In the lab, Ga (Cmce) at ambient pressure shows a highest zone-centre phonon of 246 cm⁻¹ (Raman scattering). According to r2SCAN meta-GGA, alpha-elemental gallium (at 20 GPa) (remark: without LO-TO splitting) has a highest phonon wavenumber at q = 0 (without LO–TO splitting) of 321 cm⁻¹. In the lab, Si (Fd-3m) at ambient pressure shows a highest zone-centre phonon of 520 cm⁻¹ (Raman scattering). At the DFT (PBEsol) level, c-elemental silicon (at 3 GPa) (remark: without LO-TO splitting) shows a highest phonon wavenumber at q = 0 (without LO–TO splitting) of 524 cm⁻¹. At the r2SCAN meta-GGA level, Cu2AuNbSe4 (P-42m, #111) (remark: without LO-TO splitting) shows a highest phonon wavenumber at q = 0 (without LO–TO splitting) of 302 cm⁻¹. At the DFT (PBE) level, SnSi3 (R3m, #160) (remark: without LO-TO splitting) shows a highest phonon wavenumber at q = 0 (without LO–TO splitting) of 457 cm⁻¹. At the r²SCAN+rVV10 level, SrCaIBr3 (P21, #4) (remark: without LO-TO splitting) shows a highest phonon wavenumber at q = 0 (without LO–TO splitting) of 190 cm⁻¹. According to HSE06 hybrid DFT, K2SeO3 (P-3) (remark: without LO-TO splitting) has a highest phonon wavenumber at q = 0 (without LO–TO splitting) of 847 cm⁻¹. According to DFT (PBEsol), B2NP (I-42d, #122) (remark: without LO-TO splitting) has a highest phonon wavenumber at q = 0 (without LO–TO splitting) of 924 cm⁻¹. At the r2SCAN meta-GGA level, PdAgSnSb (P3m1, #156) (remark: without LO-TO splitting) shows a highest phonon wavenumber at q = 0 (without LO–TO splitting) of 180 cm⁻¹. Experimentally, La2O3 (P-3m1) at ambient pressure has a highest zone-centre phonon of 408 cm⁻¹ (single crystal, Raman spectroscopy). According to PET-OMAD-S (machine-learned potential), hexagonal lanthanum sesquioxide (P-3m1, #164) (at 2 GPa) (remark: doubtful: it relaxed to a cell whose proportions differ from the given one's by over 8%; without LO-TO splitting) has a highest phonon wavenumber at q = 0 (without LO–TO splitting) of 354 cm⁻¹. According to DFT (PBEsol), BaAgSb (P63/mmc, #194) (remark: without LO-TO splitting) has a highest phonon wavenumber at q = 0 (without LO–TO splitting) of 150 cm⁻¹. According to PET-OMAD-S (machine-learned potential), WSi2Ru (Fm-3m, #225) (remark: without LO-TO splitting) has a highest phonon wavenumber at q = 0 (without LO–TO splitting) of 319 cm⁻¹. According to GFN1-xTB (tight binding), AlGa2PAs2 (Imm2, #44) (remark: without LO-TO splitting) has a highest phonon wavenumber at q = 0 (without LO–TO splitting) of 379 cm⁻¹. At the DFT (PBEsol) level, TaNbMo2 (Fm-3m, #225) (remark: without LO-TO splitting) shows a highest phonon wavenumber at q = 0 (without LO–TO splitting) of 250 cm⁻¹. At the DFT (PBEsol) level, hexagonal close-packed osmium (at 6 GPa) (remark: without LO-TO splitting) shows a highest phonon wavenumber at q = 0 (without LO–TO splitting) of 231 cm⁻¹. At the r²SCAN+D4 level, GaAlP2 (P3m1, #156) (remark: without LO-TO splitting) shows a highest phonon wavenumber at q = 0 (without LO–TO splitting) of 447 cm⁻¹. According to r2SCAN meta-GGA, barium aluminum tantalate (Ba2AlTaO6) (Fm-3m, #225) (remark: without LO-TO splitting) has a highest phonon wavenumber at q = 0 (without LO–TO splitting) of 782 cm⁻¹.